Simulation summary

Crystal; Symmetry; Case; Method; Remark; Highest-frequency Γ mode without LO–TO splitting [cm⁻¹]; lab value
cubic Cr3Sn; Pm-3n; -; PET-OMAD-S (machine-learned potential); without LO-TO splitting; 308; -
HfSiS; P4/nmm; -; PET-OMAD-S (machine-learned potential); without LO-TO splitting; 373; -
cubic ILi; Fm-3m; biaxially strained by -0.75% in the (001) plane; DFT (PBEsol); without LO-TO splitting; 176; ILi (Fm-3m): highest zone-centre phonon 144 cm⁻¹ (film, far-infrared transmission)
rhombohedral AlCOSc; R-3m; -; DFT (PBEsol); without LO-TO splitting; 737; -
cubic AlNbRu2; Fm-3m; at 9 GPa; PET-OMAD-S (machine-learned potential); without LO-TO splitting; 326; -
trigonal CTaV; P3m1; -; DFT (PBEsol); without LO-TO splitting; 670; -
B2 YZn; Pm-3m; +3% uniaxial strain along [001], other dimensions held; MACE-MPA-0 (machine-learned potential); without LO-TO splitting; 125; -
rhombohedral BaO3Ti; -; [0001] axis strained uniaxially by -1.5%; DFT (PBEsol); without LO-TO splitting; 497; unstrained BaO3Ti (R3m): highest zone-centre phonon 522 cm⁻¹ (single crystal, Raman scattering)
tetragonal ordered Cd0.5Zn0.5S; P-4m2; under biaxial strain of +2.4% in the (001) plane, other dimensions fixed; PBE+D3(BJ); without LO-TO splitting; 285; -
rock-salt BaSe; Fm-3m; at 8 GPa; DFT (PBEsol); without LO-TO splitting; 142; BaSe (Fm-3m) at ambient pressure: highest zone-centre phonon 100 cm⁻¹ (infrared reflection TO mode)
rock-salt ScN; Fm-3m; -1.5% biaxial strain in the (001) plane; PET-OMat-S (machine-learned potential); without LO-TO splitting; 324; ScN (Fm-3m): highest zone-centre phonon 340.7 cm⁻¹ (film, spectroscopic ellipsometry)
trigonal C2MoTa; P-3m1; -; DFT (PBE); without LO-TO splitting; 641; -
clausthalite (PbSe); -; [001] axis strained uniaxially by -3%; DFT (PBEsol); without LO-TO splitting; 89; unstrained PbSe (Fm-3m): zone-centre TO phonon 5.4 meV (far-infrared reflection)
AgTaP2; R-3m; -; PET-OMAD-S (machine-learned potential); without LO-TO splitting; 329; -
GeS2-II; -; -; r2SCAN+rVV10; without LO-TO splitting; 407; -
CaCl2-type CaBr2; Pnnm; -; PET-OMAD-S (machine-learned potential); without LO-TO splitting; 206; -
half-Heusler TiRhSb; F-43m; -; DFT (PBEsol); without LO-TO splitting; 234; -
CsCl-type LaTl; Pm-3m; -; DFT-LDA; without LO-TO splitting; 78; -
monoclinic Al2GaPSb2; Cm; -; DFT (PBEsol); without LO-TO splitting; 405; -
NiAs-type CuSn; P6_3/mmc; -; DFT (PBEsol); without LO-TO splitting; 234; -
orthorhombic AlGa4In2N7; Imm2; -; PET-OMat-S+D3(BJ) (machine-learned potential); without LO-TO splitting; 707; -
trigonal ordered Mg0.5Zn0.5O; P3m1; -; PET-OMAD-S (machine-learned potential); without LO-TO splitting; 530; -
trigonal S2Si; P3_221; -; DFT (PBEsol); without LO-TO splitting; 535; S2Si (bulk chain structure of edge-sharing tetrahedra, Ibam): highest zone-centre phonon 630 cm⁻¹ (Raman)
FeSi-type OsSi; P2_13; -; DFT (PBEsol); without LO-TO splitting; 478; -